Computed values

- TiRhBiO6 (space group P312): r2SCAN meta-GGA vibrational entropy (50 K) 12.6 J/(mol K), vibrational entropy (100 K) 45.0 J/(mol K), vibrational entropy (200 K) 116.1 J/(mol K), vibrational entropy (298 K) 179.1 J/(mol K), vibrational entropy (600 K) 315.9 J/(mol K), vibrational entropy (1000 K) 425.7 J/(mol K)
- Ir2CuPd (space group F222): PBEsol+DMFT electronic heat capacity coefficient γ 8.844 mJ/(mol K²)
- Al2Co2AuFeTi2 (space group P-4m2), +1.5% equibiaxial strain in (001): PBEsol+DMFT electronic heat capacity coefficient γ 29.720 mJ/(mol K²)
- Rh2Cr2C (space group R-3m): PBEsol+DMFT electronic heat capacity coefficient γ 11.920 mJ/(mol K²)
- Zn9Cu4Sr (space group I4/mcm): r2SCAN meta-GGA energy above hull 0.0 meV/atom, cohesive energy 2.38 eV/atom, states at Fermi level 0.41 per eV per atom, unenhanced Sommerfeld coefficient 13.6 mJ/(mol K²), density 7.32 g/cm³
- alpha-CdSO4: r2SCAN meta-GGA isochoric heat capacity (50 K) 26.4 J/(mol K), isochoric heat capacity (100 K) 52.2 J/(mol K), isochoric heat capacity (200 K) 81.0 J/(mol K), isochoric heat capacity (298 K) 99.6 J/(mol K), isochoric heat capacity (600 K) 129.0 J/(mol K), isochoric heat capacity (1000 K) 141.0 J/(mol K) [observed: heat capacity 99.6 J/(mol K) (298.15 K, calorimetry)]
- PtCaSi (space group P21/c): r2SCAN meta-GGA energy above hull 23 meV/atom, cohesive energy 5.19 eV/atom, states at Fermi level 0.21 per eV per atom, unenhanced Sommerfeld coefficient 1.47 mJ/(mol K²), density 7.33 g/cm³, formation energy with spin-orbit coupling -1.029 eV/atom
- ZnCr6Si (space group P4/mmm): PBEsol+DMFT electronic heat capacity coefficient γ 40.856 mJ/(mol K²)